Calculated properties

As measured, In0.5Ga0.5As (alloy, F-43m) has a thermal conductivity of 0.05 W/(cm K) (polycrystal, lattice part, minimum of the alloy series). With r2SCAN+rVV10, we obtain for CuAu-I ordered In<sub>0.5</sub>Ga<sub>0.5</sub>As (at 300 K) a lattice contribution to the thermal conductivity of 21 W/m·K, a lattice thermal conductivity κ<sub>pure</sub> of isotopically pure material of 21 W/m·K, a κ<sub>lat</sub> (grain size 100 nm) of 8.3 W/m·K, a phonon thermal diffusivity D<sub>ph</sub> of 14 mm²/s, a volumetric heat capacity at constant volume of 1.55 MJ/(m³ K) and an anharmonic linewidth/frequency (heat-capacity-weighted, %) of 0.83.
With r2SCAN+U, we obtain for LuMoO<sub>4</sub> (C2/c) (at 600 K) a lattice contribution to the thermal conductivity of 3.2 W/m·K, a lattice thermal conductivity κ<sub>pure</sub> of isotopically pure material of 3.2 W/m·K, a κ<sub>lat</sub> (grain size 100 nm) of 2.6 W/m·K, a phonon thermal diffusivity D<sub>ph</sub> of 0.98 mm²/s, a volumetric heat capacity at constant volume of 3.26 MJ/(m³ K) and an anharmonic linewidth/frequency (heat-capacity-weighted, %) of 4.3.
With r2SCAN+rVV10, we obtain for AlOCl (Pmmn) (at 600 K) a lattice contribution to the thermal conductivity of 9.4 W/m·K, a lattice thermal conductivity κ<sub>pure</sub> of isotopically pure material of 9.5 W/m·K, a κ<sub>lat</sub> (grain size 100 nm) of 6.1 W/m·K, a phonon thermal diffusivity D<sub>ph</sub> of 3.6 mm²/s, a volumetric heat capacity at constant volume of 2.59 MJ/(m³ K) and an anharmonic linewidth/frequency (heat-capacity-weighted, %) of 4.2.
Calculations on MgMnN<sub>2</sub> (R-3m) (at 600 K) with r2SCAN yield a lattice thermal conductivity κ<sub>L</sub> in the a direction of 16 W/m·K, a lattice thermal conductivity along [010] of 16 W/m·K and a κ<sub>L</sub> along c of 10 W/m·K.
Calculations on Al<sub>2</sub>Se<sub>3</sub> (Cc) (at 600 K) with r2SCAN yield a lattice thermal conductivity κ<sub>L</sub> in the a direction of 2.3 W/m·K, a lattice thermal conductivity along [010] of 2.0 W/m·K and a κ<sub>L</sub> along c of 3.2 W/m·K.
Calculations on β-BaV<sub>2</sub>(P<sub>2</sub>O<sub>7</sub>)<sub>2</sub> (at 600 K) with r2SCAN+U yield a lattice thermal conductivity κ<sub>L</sub> in the a direction of 1.9 W/m·K, a lattice thermal conductivity along [010] of 1.8 W/m·K and a κ<sub>L</sub> along c of 2.0 W/m·K.
Calculations on Ba<sub>2</sub>Cu(PO<sub>4</sub>)<sub>2</sub> (C2/m) (at 300 K) with r2SCAN yield a lattice contribution to the thermal conductivity of 2.9 W/m·K, a lattice thermal conductivity κ<sub>pure</sub> of isotopically pure material of 2.9 W/m·K, a κ<sub>lat</sub> (grain size 100 nm) of 2.1 W/m·K, a phonon thermal diffusivity D<sub>ph</sub> of 1.6 mm²/s, a volumetric heat capacity at constant volume of 1.81 MJ/(m³ K) and an anharmonic linewidth/frequency (heat-capacity-weighted, %) of 2.6.
Calculations on SiS<sub>2</sub> (Pna2<sub>1</sub>) (at 600 K) with r2SCAN yield a lattice contribution to the thermal conductivity of 3.3 W/m·K, a lattice thermal conductivity κ<sub>pure</sub> of isotopically pure material of 3.3 W/m·K, a κ<sub>lat</sub> (grain size 100 nm) of 2.5 W/m·K, a phonon thermal diffusivity D<sub>ph</sub> of 1.8 mm²/s, a volumetric heat capacity at constant volume of 1.77 MJ/(m³ K) and an anharmonic linewidth/frequency (heat-capacity-weighted, %) of 2.1.
Calculations on Gd2Si2O7 (P21/c) (at 300 K) with r2SCAN yield a lattice thermal conductivity κ<sub>L</sub> in the a direction of 4.3 W/m·K, a lattice thermal conductivity along [010] of 4.3 W/m·K and a κ<sub>L</sub> along c of 4.7 W/m·K.
Calculations on BaSrMnS<sub>3</sub> (Pnma) (at 300 K) with r2SCAN+rVV10 yield a lattice thermal conductivity κ<sub>L</sub> in the a direction of 1.4 W/m·K, a lattice thermal conductivity along [010] of 2.8 W/m·K and a κ<sub>L</sub> along c of 1.4 W/m·K.
Calculations on K<sub>5</sub>ScO<sub>4</sub> (Pmmn) (at 300 K) with r2SCAN yield a lattice thermal conductivity κ<sub>L</sub> in the a direction of 2.3 W/m·K, a lattice thermal conductivity along [010] of 2.0 W/m·K and a κ<sub>L</sub> along c of 1.6 W/m·K.
With r2SCAN, we obtain for chalcopyrite AgInS<sub>2</sub> (I-42d) (at 300 K) a lattice contribution to the thermal conductivity of 0.95 W/m·K, a lattice thermal conductivity κ<sub>pure</sub> of isotopically pure material of 0.95 W/m·K, a κ<sub>lat</sub> (grain size 100 nm) of 0.72 W/m·K, a phonon thermal diffusivity D<sub>ph</sub> of 0.61 mm²/s, a volumetric heat capacity at constant volume of 1.56 MJ/(m³ K) and an anharmonic linewidth/frequency (heat-capacity-weighted, %) of 3.1.
Calculations on ordered Mg<sub>0.9375</sub>Zn<sub>0.0625</sub>O (P4/mmm) (at 600 K) with r2SCAN yield a lattice thermal conductivity κ<sub>L</sub> in the a direction of 12 W/m·K, a lattice thermal conductivity along [010] of 12 W/m·K and a κ<sub>L</sub> along c of 14 W/m·K.
With r2SCAN+U, we obtain for Mg<sub>2</sub>MnNbO<sub>6</sub> (P1) (at 300 K) a lattice contribution to the thermal conductivity of 7.7 W/m·K, a lattice thermal conductivity κ<sub>pure</sub> of isotopically pure material of 7.7 W/m·K, a κ<sub>lat</sub> (grain size 100 nm) of 5.1 W/m·K, a phonon thermal diffusivity D<sub>ph</sub> of 2.6 mm²/s, a volumetric heat capacity at constant volume of 2.93 MJ/(m³ K) and an anharmonic linewidth/frequency (heat-capacity-weighted, %) of 1.8.
Calculations on Mg<sub>2</sub>Ga<sub>2</sub>Se<sub>3</sub>S<sub>2</sub> (P-3m1) (at 600 K) with r2SCAN+rVV10 yield a lattice contribution to the thermal conductivity of 3.8 W/m·K, a lattice thermal conductivity κ<sub>pure</sub> of isotopically pure material of 3.9 W/m·K, a κ<sub>lat</sub> (grain size 100 nm) of 2.9 W/m·K, a phonon thermal diffusivity D<sub>ph</sub> of 2.1 mm²/s, a volumetric heat capacity at constant volume of 1.84 MJ/(m³ K) and an anharmonic linewidth/frequency (heat-capacity-weighted, %) of 4.2.
When ZnSnP2 (I-42d) is measured, the thermal conductivity is 4.2 W/(m K) (polycrystal, 300 K, flash thermal diffusivity). With r2SCAN, we obtain for ZnSnP<sub>2</sub> (P-4m2) (at 300 K) a lattice thermal conductivity κ<sub>L</sub> in the a direction of 50 W/m·K, a lattice thermal conductivity along [010] of 50 W/m·K and a κ<sub>L</sub> along c of 45 W/m·K.
Calculations on In<sub>2</sub>Se<sub>2</sub>S (C2/m) (at 600 K) with r2SCAN+rVV10 yield a lattice contribution to the thermal conductivity of 1.2 W/m·K, a lattice thermal conductivity κ<sub>pure</sub> of isotopically pure material of 1.2 W/m·K, a κ<sub>lat</sub> (grain size 100 nm) of 0.98 W/m·K, a phonon thermal diffusivity D<sub>ph</sub> of 0.78 mm²/s, a volumetric heat capacity at constant volume of 1.51 MJ/(m³ K) and an anharmonic linewidth/frequency (heat-capacity-weighted, %) of 7.5.
Calculations on BaInAlF6 (P3m1) (at 300 K) with r2SCAN yield a lattice thermal conductivity κ<sub>L</sub> in the a direction of 0.87 W/m·K, a lattice thermal conductivity along [010] of 0.87 W/m·K and a κ<sub>L</sub> along c of 0.87 W/m·K.
With r2SCAN+rVV10, we obtain for CsHoCoSe<sub>3</sub> (Cmcm) (at 300 K) a lattice thermal conductivity κ<sub>L</sub> in the a direction of 2.9 W/m·K, a lattice thermal conductivity along [010] of 0.75 W/m·K and a κ<sub>L</sub> along c of 1.4 W/m·K.
With r2SCAN, we obtain for Li2ZnW2O8 (P-1) (at 600 K) a lattice thermal conductivity κ<sub>L</sub> in the a direction of 2.0 W/m·K, a lattice thermal conductivity along [010] of 1.7 W/m·K and a κ<sub>L</sub> along c of 1.8 W/m·K.
With r2SCAN, we obtain for ZnScAlS<sub>4</sub> (Imma) (at 600 K) a lattice contribution to the thermal conductivity of 3.7 W/m·K, a lattice thermal conductivity κ<sub>pure</sub> of isotopically pure material of 3.7 W/m·K, a κ<sub>lat</sub> (grain size 100 nm) of 2.5 W/m·K, a phonon thermal diffusivity D<sub>ph</sub> of 1.8 mm²/s, a volumetric heat capacity at constant volume of 2.08 MJ/(m³ K) and an anharmonic linewidth/frequency (heat-capacity-weighted, %) of 4.9.
With r2SCAN+rVV10, we obtain for MgGa2Te2Se2 (P1) (at 300 K) a lattice contribution to the thermal conductivity of 5.2 W/m·K, a lattice thermal conductivity κ<sub>pure</sub> of isotopically pure material of 5.4 W/m·K, a κ<sub>lat</sub> (grain size 100 nm) of 2.8 W/m·K, a phonon thermal diffusivity D<sub>ph</sub> of 3.8 mm²/s, a volumetric heat capacity at constant volume of 1.37 MJ/(m³ K) and an anharmonic linewidth/frequency (heat-capacity-weighted, %) of 0.88.
With r2SCAN+U+rVV10, we obtain for V3As2O9 (P4bm) (at 600 K) a lattice contribution to the thermal conductivity of 3.7 W/m·K, a lattice thermal conductivity κ<sub>pure</sub> of isotopically pure material of 3.7 W/m·K, a κ<sub>lat</sub> (grain size 100 nm) of 2.8 W/m·K, a phonon thermal diffusivity D<sub>ph</sub> of 1.2 mm²/s, a volumetric heat capacity at constant volume of 3.08 MJ/(m³ K) and an anharmonic linewidth/frequency (heat-capacity-weighted, %) of 3.1.
Calculations on Ba<sub>2</sub>YFe<sub>3</sub>O<sub>8</sub> (P4/mmm) (at 300 K) with r2SCAN+U yield a lattice contribution to the thermal conductivity of 4.5 W/m·K, a lattice thermal conductivity κ<sub>pure</sub> of isotopically pure material of 4.5 W/m·K, a κ<sub>lat</sub> (grain size 100 nm) of 3.3 W/m·K, a phonon thermal diffusivity D<sub>ph</sub> of 1.7 mm²/s, a volumetric heat capacity at constant volume of 2.62 MJ/(m³ K) and an anharmonic linewidth/frequency (heat-capacity-weighted, %) of 3.3.
With r2SCAN+rVV10, we obtain for WMo3S8 (P-6m2) (at 600 K) a lattice contribution to the thermal conductivity of 42 W/m·K, a lattice thermal conductivity κ<sub>pure</sub> of isotopically pure material of 47 W/m·K, a κ<sub>lat</sub> (grain size 100 nm) of 20 W/m·K, a phonon thermal diffusivity D<sub>ph</sub> of 19 mm²/s, a volumetric heat capacity at constant volume of 2.19 MJ/(m³ K) and an anharmonic linewidth/frequency (heat-capacity-weighted, %) of 0.40.
Calculations on AgCuGa<sub>2</sub>O<sub>4</sub> (P-6m2) (at 600 K) with r2SCAN yield a lattice contribution to the thermal conductivity of 9.7 W/m·K, a lattice thermal conductivity κ<sub>pure</sub> of isotopically pure material of 9.8 W/m·K, a κ<sub>lat</sub> (grain size 100 nm) of 7.0 W/m·K, a phonon thermal diffusivity D<sub>ph</sub> of 2.9 mm²/s, a volumetric heat capacity at constant volume of 3.38 MJ/(m³ K) and an anharmonic linewidth/frequency (heat-capacity-weighted, %) of 3.8.
Calculations on MgS (R3m) (at 600 K) with r2SCAN yield a lattice thermal conductivity κ<sub>L</sub> in the a direction of 14 W/m·K, a lattice thermal conductivity along [010] of 14 W/m·K and a κ<sub>L</sub> along c of 12 W/m·K.
Calculations on β-K<sub>2</sub>Te<sub>2</sub> (at 300 K) with r2SCAN+rVV10 yield a lattice contribution to the thermal conductivity of 0.57 W/m·K, a lattice thermal conductivity κ<sub>pure</sub> of isotopically pure material of 0.57 W/m·K, a κ<sub>lat</sub> (grain size 100 nm) of 0.48 W/m·K, a phonon thermal diffusivity D<sub>ph</sub> of 0.57 mm²/s, a volumetric heat capacity at constant volume of 1.00 MJ/(m³ K) and an anharmonic linewidth/frequency (heat-capacity-weighted, %) of 7.2.
With r2SCAN, we obtain for NaSr<sub>3</sub>NbO<sub>6</sub> (R-3c) (at 600 K) a lattice contribution to the thermal conductivity of 2.1 W/m·K, a lattice thermal conductivity κ<sub>pure</sub> of isotopically pure material of 2.1 W/m·K, a κ<sub>lat</sub> (grain size 100 nm) of 1.8 W/m·K, a phonon thermal diffusivity D<sub>ph</sub> of 0.79 mm²/s, a volumetric heat capacity at constant volume of 2.71 MJ/(m³ K) and an anharmonic linewidth/frequency (heat-capacity-weighted, %) of 6.0.
As measured, Ga2Te3 (defect zinc-blende, F-43m) has a thermal conductivity of 0.5 W/(m K) (polycrystal, approximate, sintered pellet with in-plane vacancies, nearly temperature independent). As measured, Ga2Te3 (α, F-43m) has a thermal conductivity of 0.47 W/(m K) (300 K). Calculations on Ga2Te3 (I41md) (at 300 K) with r2SCAN+rVV10 yield a lattice thermal conductivity κ<sub>L</sub> in the a direction of 1.4 W/m·K, a lattice thermal conductivity along [010] of 1.4 W/m·K and a κ<sub>L</sub> along c of 1.1 W/m·K.
With r2SCAN, we obtain for BaIn<sub>2</sub>(P<sub>2</sub>O<sub>7</sub>)<sub>2</sub> (C2/c) (at 300 K) a lattice contribution to the thermal conductivity of 1.2 W/m·K, a lattice thermal conductivity κ<sub>pure</sub> of isotopically pure material of 1.2 W/m·K, a κ<sub>lat</sub> (grain size 100 nm) of 1.1 W/m·K, a phonon thermal diffusivity D<sub>ph</sub> of 0.61 mm²/s, a volumetric heat capacity at constant volume of 2.03 MJ/(m³ K) and an anharmonic linewidth/frequency (heat-capacity-weighted, %) of 3.4.
With r2SCAN+rVV10, we obtain for ThTe<sub>3</sub> (P2<sub>1</sub>/m) (at 600 K) a lattice contribution to the thermal conductivity of 0.85 W/m·K, a lattice thermal conductivity κ<sub>pure</sub> of isotopically pure material of 0.85 W/m·K, a κ<sub>lat</sub> (grain size 100 nm) of 0.68 W/m·K, a phonon thermal diffusivity D<sub>ph</sub> of 0.74 mm²/s, a volumetric heat capacity at constant volume of 1.15 MJ/(m³ K) and an anharmonic linewidth/frequency (heat-capacity-weighted, %) of 4.2.